DFT results

MgY2O4 [#64] by DFT-HSE06 -> formation energy -3.31 eV per atom
Ba3Bi2InO9 [#164] by DFT-r2SCAN -> states at the Fermi level 0.056 per eV per atom
ordered Mg0.5Hg0.5Te [#156] by r2SCAN+rVV10 shifted to the HSE06 gap -> refractive index at long wavelengths 2.79, electronic permittivity 7.78, refractive index at 589 nm 3.02, birefringence at long wavelengths 0.101, birefringence at 589 nm 0.033, onset of direct absorption at 1 per μm 1.06 eV
HgGaAlSe4 [#82] by r2SCAN+SOC -> valence split off energy 0.37 eV, valence spin splitting 0.00 meV, valence spin splitting coefficient α 0.14 eV Å, conduction spin splitting 0.00 meV
CaSn4Se6 [#1] by r2SCAN+rVV10 -> field gradient Vzz (Ca) 0.95 ×10²¹ V/m², field gradient's asymmetry (Ca) 0.92, quadrupole coupling size (Ca) 0.937 MHz, highest NQR line (Ca) 0.183 MHz
SrBiO2I [#63], electrons in the conduction band by HSE06+SOC -> Seebeck coefficient at 600 K (doping 1e+18 per cm³) -642 μV/K, Seebeck coefficient at 600 K (doping 1e+19 per cm³) -444 μV/K, Seebeck coefficient at 600 K (doping 1e+20 per cm³) -246 μV/K, Seebeck coefficient at 600 K (doping 1e+21 per cm³) -69 μV/K
NaGeTaO5 [C2/c], neutral Ge vacancy, Ge-rich by DFT-r2SCAN -> unrelaxed formation energy 12.19 eV, change of net moment 2 μB
BaNbF7 [P21/m] by DFT-r2SCAN -> vibrational free energy (50 K) 51 meV/atom, vibrational free energy (100 K) 48 meV/atom, vibrational free energy (200 K) 34 meV/atom, vibrational free energy (298 K) 11 meV/atom, vibrational free energy (600 K) -99 meV/atom, vibrational free energy (1000 K) -301 meV/atom
Sc4ZrN4 [I4/m] by DFT-r2SCAN -> elastic constant (C16) -9.8 GPa
rhombohedral Sb2Te3 [#166], +0.8% uniaxial strain along [1-100] by rVV10 (remark: without LO-TO splitting) -> highest zone-center phonon 154 cm⁻¹; vs expt.: unstrained Sb2Te3 (rhombohedral, R-3m): highest zone-centre phonon 165 cm⁻¹ (Raman spectroscopy)
Ti3Cu [#123] by DFT-r2SCAN -> electrons per atom (filled shells, Ti 3d) 3.0, band centre from the Fermi level (filled shells, Ti 3d) -1.26 eV, electrons per atom (filled shells, Cu 3d) 9.7, band centre from the Fermi level (filled shells, Cu 3d) -3.54 eV
orthorhombic BiB3O6, at 300 K by DFT-r2SCAN -> frequency below which heat is carried in 100 nm grains (50%) 167 cm-1, frequency below which heat is carried in 100 nm grains (90%) 500 cm-1